DFT results

Na2AgAs [Cmcm]; r2SCAN+rVV10; crystallographic density Dx 4.27 g/cm3; E_hull (compound itself excluded from the hull) -50 meV/atom; cohesive energy 2.57 eV atom⁻¹
triclinic Ca7Co3O10 [P1]; r2SCAN+U; crystallographic density Dx 4.07 g/cm3
Ag2ZnFeO4 [P2/m]; r2SCAN; crystallographic density Dx 7.06 g/cm3; cohesive energy 3.92 eV atom⁻¹
tetragonal Cr2SnO6 [P4_2/mnm]; r2SCAN; crystallographic density Dx 5.71 g/cm3; E_hull (compound itself excluded from the hull) 74 meV/atom; cohesive energy 5.04 eV atom⁻¹; electronic DOS g(EF) 0.10 per eV per atom
tetragonal cuprous chloride (CuCl) [P4_2/ncm], ISPIN = 1; r2SCAN+rVV10; crystallographic density Dx 3.92 g/cm3; cohesive energy 3.28 eV atom⁻¹; vs lab value: CuCl (F-43m): cohesive energy 144.4 kcal/mol (298 K); CuCl (nantokite, F-43m): density 4.136 g/cm³ (synthetic)
TlTaBr8 [P-1]; r2SCAN+rVV10; crystallographic density Dx 5.50 g/cm3; E_hull (compound itself excluded from the hull) 34 meV/atom; cohesive energy 3.08 eV atom⁻¹
monoclinic Cs2Ca2O3 [P2_1/c]; r2SCAN+rVV10; crystallographic density Dx 4.32 g/cm3; E_hull (compound itself excluded from the hull) 105 meV/atom; cohesive energy 4.36 eV atom⁻¹
orthorhombic lanthanum yttriate [Pnma], starting from the orthorhombic Pnma phase; r2SCAN; crystallographic density Dx 6.003 g/cm3; mean nearest-neighbor separation 2.276 Å; cell parameter a 6.087 Å; length of lattice vector b 8.525 Å; c-axis length 5.881 Å; closest interatomic contact involving yttrium 2.241 Å; vs lab value: a = 5.89, b = 6.086, c = 8.511 Å (orthorhombic perovskite, Pbnm setting, on the paper's own axes)
cubic Rb2KTlF6 [Fm-3m]; r2SCAN; crystallographic density Dx 4.40 g/cm3; E_hull (compound itself excluded from the hull) 26 meV/atom; cohesive energy 3.61 eV atom⁻¹
monoclinic YCu5S4 [C2/c]; PBE; crystallographic density Dx 5.17 g/cm3; E_hull (compound itself excluded from the hull) 20 meV/atom; cohesive energy 4.03 eV atom⁻¹
Ta3Mo5B7 [Pmm2]; PBE; crystallographic density Dx 10.75 g/cm3; E_hull (compound itself excluded from the hull) 54 meV/atom; cohesive energy 7.21 eV atom⁻¹; electronic DOS g(EF) 0.33 per eV per atom
tetragonal KMgSb [P4/nmm]; r2SCAN; crystallographic density Dx 3.21 g/cm3; E_hull (compound itself excluded from the hull) -125 meV/atom; cohesive energy 2.45 eV atom⁻¹